{"compound": "ZnHfN2", "space_group": "P3m1", "method": "the study of doping limits (r2SCAN, against HSE06's band edges)", "n-type doping limit (E_CBM − E_F) [eV]": 1.10, "p-type doping limit above the VBM [eV]": 1.19}
{"compound": "Ni4Zn3In", "space_group": "R-3m", "method": "r2SCAN", "width of the hyperbolic region [eV]": 0.00, "average imaginary part of the interband relative permittivity (800–2500 nm)": 17}
{"compound": "TaNiSi", "space_group": "Pnma", "method": "GAM", "density of states within about 0.4 eV of the Fermi energy [states/eV per atom]": 0.564}
{"compound": "Hf3Co8Au", "space_group": "P3m1", "method": "r2SCAN", "mean net atomic charge of Hf from Bader analysis [e]": 1.54, "mean net atomic charge of Co from Bader analysis [e]": -0.46, "mean net atomic charge of Au from Bader analysis [e]": -0.94}
{"compound": "AgNiSe3", "space_group": "C2/m", "method": "r2SCAN", "volume dependence of the magnetic moment, ∂ln m/∂ln V": 4.24, "K [GPa]": 70.0}
{"compound": "SrAg2ZnF6", "space_group": "P2_1/c", "method": "HSE06", "theoretical minimum direct energy gap [eV]": 4.00, "theoretical fundamental gap including spin–orbit effects [eV]": 3.83}
{"compound": "double perovskite barium yttrium tantalate", "space_group": "Fm-3m", "experiment": "bulk modulus = 157 GPa (powder, synchrotron X-ray diffraction in a diamond anvil cell)", "method": "r2SCAN", "modulus of volume elasticity [GPa]": 151}
{"compound": "V2Pd3", "space_group": "I4/mmm", "method": "LDA", "remark": "doubtful: it includes the strain energy of another functional's geometry", "heat of formation [eV/atom]": -0.24}
{"compound": "Mn2TiSi", "space_group": "Fm-3m", "method": "r2SCAN", "local magnetic moment on Mn [μB]": 1.33, "local magnetic moment on Ti [μB]": -0.51, "local magnetic moment on Si [μB]": -0.06}
{"compound": "ScZn2In", "space_group": "Cmcm", "method": "r2SCAN", "average imaginary part of the interband relative permittivity (800–2500 nm)": 37}
{"compound": "NaCuSi3S7", "space_group": "P3_1", "method": "r2SCAN", "atomic volume [Å3/atom]": 21.3}
{"compound": "YCu6Au6", "space_group": "Immm", "method": "r2SCAN", "atomic volume [Å3/atom]": 15.6}